First-principles data

* tetragonal La-Cu-Al compound La4CuAl3 [P4/mmm]: r2SCAN plasma frequency 3.40 eV, rms Fermi velocity 4.57 ×10⁵ m/s, resistivity times mean free path 22.2 ×10⁻¹⁶ Ω m², lowest plasma frequency 3.31 eV, highest plasma frequency 3.58 eV, resistivity times mean free path along best axis 21.7 ×10⁻¹⁶ Ω m²
* rhombohedral Mg3ZnSTe3 [R3m]: AM05 theoretical band gap 1.60 eV
* In2O3 (indium oxide), helium hopping between interstitial positions, bixbyite, net charge 0: HSE06 (remark: this method missed its lab check) migration barrier (in all three dimensions) 0.92 eV
* monoclinic SrH2Cl2 [C2/m]: HSE06 theoretical least direct gap 7.39 eV, theoretical band gap with spin-orbit coupling 7.38 eV
* monoclinic CuHF3 [P2_1/c]: r2SCAN+U field gradient Vzz (Cu) -23.0 ×10²¹ V/m², field gradient's asymmetry (Cu) 0.07, quadrupole coupling size (Cu) 122 MHz, highest NQR line (Cu) 61.2 MHz, field gradient Vzz (H) 1.41 ×10²¹ V/m², field gradient's asymmetry (H) 0.12
* trigonal RbInGa2Br8 (rubidium indium gallium bromide) [P-3]: r2SCAN+rVV10 volume 35.3 Å³ per atom
* tetragonal BaYMn2O5 (barium yttrium manganese oxide) [P4/nmm]: r2SCAN+U wavelength (dip in reflectance) 700 nm, reflectance (dip in reflectance) 9 %
* trigonal Li6Gd2UN6 (lithium gadolinium uranium nitride) [P-31m]: r2SCAN magnetic moment 0.00 μB per atom
* monoclinic LuOF: r2SCAN energy above hull 0.0 meV/atom, cohesive energy 6.83 eV/atom, density 8.74 g/cm³
* cubic Ba6In2ON [Fm-3m]: HSE06 theoretical band gap 0.00 eV
* monoclinic CuZn2IrO6 (copper zinc iridium oxide) [P2_1/c], (001) facet, terminated by Zn over O: r2SCAN moment within spheres of topmost atoms (Ir) 0.72 μB
* orthorhombic BaAu2P4 (barium gold phosphide) [Fddd], +1% biaxial strain in the (010) plane: N12 volume 22.6 Å³ per atom; vs lab value: unstrained BaAu2P4 (Fddd): volume 22.54 Å³/atom (293 K, diffraction)
* cubic Mg-Ti-Fe compound MgTiFe4 [F-43m]: LDA longitudinal speed of sound in a polycrystal 6.893 km/s, transverse speed of sound in a polycrystal 3.805 km/s, elastic Debye temperature 553.3 K
* double perovskite Ca2ScTaO6: HSE06 theoretical least direct gap 5.46 eV, theoretical band gap with spin-orbit coupling 5.40 eV, theoretical least direct gap with spin-orbit coupling 5.40 eV
* tetragonal K2Y4Sn2S11 (potassium yttrium tin sulfide) [P4/ncc]: r2SCAN+rVV10 nearest neighbours (Sn–S) 2.38 Å, nearest neighbours (Y–S) 2.68 Å, nearest neighbours (K–S) 3.34 Å
* LuCoIrGe2 [I-4m2], +1.5% biaxial strain in the (001) plane: rMS-RPBEl density of states within about 0.2 eV of the Fermi level 0.395 states/eV per atom, energy relative to the unstrained cell 5.865 meV/atom, mean in-plane stress, positive in tension 4.149 GPa
* tetragonal Mg-Ir-Zn compound MgIr4Zn8 [I4/mmm]: r2SCAN field gradient Vzz (Mg) 1.36 ×10²¹ V/m², field gradient's asymmetry (Mg) 0.00, quadrupole coupling size (Mg) 6.56 MHz, highest NQR line (Mg) 1.97 MHz
* monoclinic C4H8AgNO3S2 [P2_1/c]: r2SCAN + SOC valence spin splitting 0.00 meV, valence spin splitting coefficient α 0.00 eV Å, conduction spin splitting 0.00 meV, conduction spin splitting coefficient α 0.00 eV Å
* AuZn2 [Cmcm]: r2SCAN elastic constant (C44) 34.1 GPa, elastic constant (C55) 51.1 GPa, elastic constant (C66) 35.8 GPa
* Pd4Cu5Sb [P-1]: r2SCAN plasma frequency 4.86 eV, rms Fermi velocity 6.64 ×10⁵ m/s, resistivity times mean free path 14.5 ×10⁻¹⁶ Ω m², lowest plasma frequency 3.87 eV, highest plasma frequency 5.99 eV, resistivity times mean free path along best axis 9.97 ×10⁻¹⁶ Ω m²
* trigonal Sc2Rh4O9 (scandium rhodium oxide) [P-3c1]: r2SCAN volume 11.0 Å³ per atom
* orthorhombic InGaSe2 (indium gallium selenide) [Imm2], two-dimensional structure, 2 layers: SevenNet-l3i5+D3(BJ) (machine-learned potential) cleavage energy 0.29 J/m²
* tetragonal Sn3Ge2C [I-4m2], +1% uniaxial strain along [001]: HSE12s density of states within about 0.2 eV of the Fermi level 0.060 states/eV per atom, energy relative to the unstrained cell 0.698 meV/atom, uniaxial stress, positive in tension 0.894 GPa
* orthorhombic La3O4 (lanthanum oxide) [Pnma]: r2SCAN largest atomic moment 0.06 μB, magnetisation 0.00 T
* orthorhombic BaSi2O2N2 [Cmc2_1]: r2SCAN (remark: elastically unstable) elastic constant (C11) 234 GPa, elastic constant (C12) 33.4 GPa, elastic constant (C13) 53.7 GPa, elastic constant (C22) 169 GPa, elastic constant (C23) 53.0 GPa, elastic constant (C33) 288 GPa
* orthorhombic PuIBrCl [Imm2]: HSE06 theoretical band gap 2.70 eV
* orthorhombic GaVS4 (gallium vanadium sulfide) [Pnc2]: PET-OMAD-S (machine-learned potential) lowest optical phonon at the zone centre (negative if imaginary) 42.76 cm⁻¹
* cubic Ca3Rh4Ge4 (calcium rhodium germanide) [I-43m]: r2SCAN unscreened plasma energy of free electrons 2.59 eV, lowest plasmon 13.82 eV, sunlight absorbed by an opaque piece 47 %, daylight through a 10 nm film 34 %, mean interband ε2 from 800 to 2500 nm 37
* Hf2Sn2C [P63/mmc]: r2SCAN bulk modulus 120 GPa
* B in place of Si at the interface of SiO2 on Si(110), graded model, 1.59×10¹⁴ per cm²: HSE06 (remark: a nearly equal site gives another shift; includes band bending; this method puts another site lower; an idealized interface; this method failed its lab check) potential step from the dopant (rise of SiO2's bands against Si's) 0.42 eV
* cubic TiTa3C4 (titanium tantalum carbide) [Pm-3m]: r2SCAN superconducting gap 0.80 meV, gap spread 37 %, London penetration depth 35 nm, coherence length 140 nm, Sommerfeld coefficient with phonon enhancement 9.1 mJ/(K² mol of formula units), states of both spins at Fermi level 0.29 per eV per atom
* monoclinic Ta-Fe-Pd compound TaFe2Pd8 [C2/m]: r2SCAN + SOC orbital moments (spins along b, Ta) -0.016 μB